With HSE06@PBE, we obtain for α-magnesium hydride in P42/mnm, tetragonal (at 7.5 GPa) a theoretical smallest direct gap of 6.033 eV.
With r2SCAN meta-GGA, we obtain for Ba2Mn2SbAsF2 in P4mm, tetragonal a density-of-states mass of the electrons of 3.20 mₑ, an electron mass in the lightest direction of 1.88 mₑ, an electron mass in the heaviest direction of 5.71 mₑ, an electrons' distance to the next band at their edge of 0.12 eV, a density-of-states mass of the holes of 2.16 mₑ and a hole mass in the lightest direction of 0.37 mₑ.
With r2SCAN+rVV10, we obtain for ScRu3Si2 in P6/mmm, hexagonal a frequency of ⁴⁵Sc's highest NQR line of 0.33 MHz.
Calculations on BeTiSi in P63/mmc, hexagonal with DFT (PBEsol) yield a volume of 12.4 Å³/atom.
With r2SCAN meta-GGA, we obtain for Sr3Ir4Sn4 in I-43m, cubic a density of 9.37 g/cm³, a cohesive energy of 4.85 eV/atom and a states at Fermi level of 0.69 per eV per atom.
With r2SCAN meta-GGA, we obtain for rubidium lead fluoride in R3m, rhombohedral a volume of 21.6 Å³/atom.
Calculations on a N atom occupying an O lattice site (N_{O}) (site 1 of 3) in tantalum pentoxide in Cmmm, orthorhombic (1 in 20) with DFT-LDA yield a lattice constant a of 3.818 Å, a lattice constant b of 12.95 Å, a lattice constant c of 3.841 Å, a mean distance from the doped site to its 2 nearest neighbours of 1.980 Å and a change in volume per atom of -0.397 %.
With r2SCAN meta-GGA, we obtain for YGaGeO5 in Pbam a formation energy of -2.62 eV/atom.
Calculations on Tb4MnNi3Si4 in Pm, monoclinic with r2SCAN meta-GGA (remark: 4f levels left out) yield a theoretical band gap of 0.00 eV.
With r2SCAN, averaged at 300 K, we obtain for Zn2P2Se6 in P-1 a mean hole mass of 1.02 mₑ.
Calculations on LiBe(CO3)F in P63, hexagonal with HSE06 hybrid DFT yield a formation energy of -2.32 eV/atom.
With r2SCAN meta-GGA, we obtain for LaPrMg4 in F-43m, cubic (remark: 4f levels left out) a theoretical band gap of 0.00 eV.
Calculations on zinc aluminate spinel in Fd-3m, cubic (+2.4% uniaxial strain along [001]) with HSE06@PBE yield a theoretical smallest direct gap of 5.882 eV.
With r2SCAN meta-GGA, we obtain for RbVMoO6 in Cc, monoclinic an electronic permittivity of 4.60, a lowest optical vibration of 51 cm⁻¹, a highest vibration at Γ, with the longitudinal shift of 969 cm⁻¹, a largest principal refractive index of 2.23 and a largest principal Born charge of Mo of 10.02 e.
Calculations on Zn2Ru2O7 in P-31m with r2SCAN meta-GGA yield a density of 4.40 g/cm³, an energy above competing phases of 184 meV/atom and a cohesive energy of 4.31 eV/atom.
Calculations on CsVF3 in P63/mmc (double counting: following, kelvin: 600) with PBEsol+DMFT at 600 K, paramagnetic yield a paramagnet's gap by DMFT of 3.5 eV, a paramagnet's largest lasting local moment along one axis by DMFT of 2.9 μB and a largest instantaneous local moment along one axis by DMFT of 2.98 μB.
With r2SCAN meta-GGA, we obtain for HfRuAl in Pnma, orthorhombic a net magnetic moment of 0.00 μB/atom.
Calculations on TiNb2CN2 in P-6m2, hexagonal with r2SCAN meta-GGA yield an elastic constant C33 of 775.0 GPa, an elastic constant C44 of 106.2 GPa, a Drude plasma energy (mean over directions) of 4.116 eV, a Drude plasma energy (in the basal plane) of 4.312 eV, a resistivity times mean free path, ρλ (mean over directions) of 9.384 10⁻¹⁶ Ω m² and a resistivity times mean free path, ρλ (in the basal plane) of 8.410 10⁻¹⁶ Ω m².
Calculations on AlICl6 in P21, monoclinic with r2SCAN+D4 yield a volume of 29.8 Å³/atom. When it is measured, the volume is 28.75 Å³/atom (diffraction).
Calculations on tetragonal bismuth ferrite with r2SCAN+U yield a density of 7.83 g/cm³ and an energy above competing phases of 19 meV/atom. In experiments on BiFeO3 (R3c), the density is 8.38 g/cm³ (bulk).
With r2SCAN meta-GGA, we obtain for IrAlSi in F-43m, cubic a width of the hyperbolic range of photon energy of 0.00 eV, a chroma C* of 21, a lightness L* of 78, a redness a* of 18, a yellowness b* of 10 and a least plasma energy over polarisations of 7.52 eV.
With PET-OMAD-S (machine-learned potential), we obtain for YIn2Cu3O6 in C2/m, monoclinic a bulk modulus of 128 GPa.
Calculations on Cs2Po in P42/mnm with HSE06 hybrid DFT yield a theoretical band gap of 1.71 eV.
Calculations on brannerite-type manganese metavanadate in C2/m, monoclinic (-3% biaxial strain in the (010) plane, other dimensions held) with DFT (PBEsol) yield a theoretical band gap of 0.00 eV. Experimentally, unstrained MnV2O6 (C2/m) has a band gap of 1.31 eV (powder, diffuse reflectance).
With DFT (PBE), we obtain for ferroelectric lithium tantalate in R3c, rhombohedral a volume of 10.7 Å³/atom. Experiment gives it a volume of 10.56 Å³/atom (diffraction).
Calculations on LiLuO2 in I41/amd, tetragonal with DFT (PBEsol) yield an elastic constant C33 of 87.28 GPa, an elastic constant C44 of 71.81 GPa, a Poisson's ratio (Hill average) of 0.256, a longitudinal speed of sound in a polycrystal of 5.072 km/s, a transverse speed of sound in a polycrystal of 2.904 km/s and an elastic Debye temperature of 422.6 K.
With r2SCAN+rVV10, we obtain for K2SnBi in P4/mmm, tetragonal a least plasma energy over polarisations of 1.08 eV, a share of sunlight that a flat surface absorbs of 31 %, a plasmonic quality −ε1/ε2 at 633 nm of 6.53, a reflectance at 633 nm of 70 % and a contrast of the reflectance between polarisations at 633 nm of 76 points.
Calculations on cubic SrVO3 in Pm-3m, cubic with r2SCAN meta-GGA yield a net magnetic moment of 0.20 μB/atom.
With HSE06 hybrid DFT, we obtain for LaBiAl2O6 in R3, rhombohedral a theoretical least direct gap of 4.74 eV and a theoretical band gap with spin-orbit coupling of 4.02 eV.
Calculations on CsCaBi in P63/mmc, hexagonal with r2SCAN+rVV10 yield a net magnetic moment of 0.00 μB/atom.
Calculations on löllingite-type ruthenium diarsenide (+1% biaxial strain in the (001) plane) with GW (G₀W₀@PBEsol) yield a theoretical band gap of 0.79 eV. Experiment gives unstrained RuAs2 (Pnnm) an optical gap of 0.8 eV (300 K, direct, approximate).
Calculations on ordered HgS0.75Se0.25 in P3m1, trigonal with DFT (PBE) yield a bulk modulus of 47 GPa.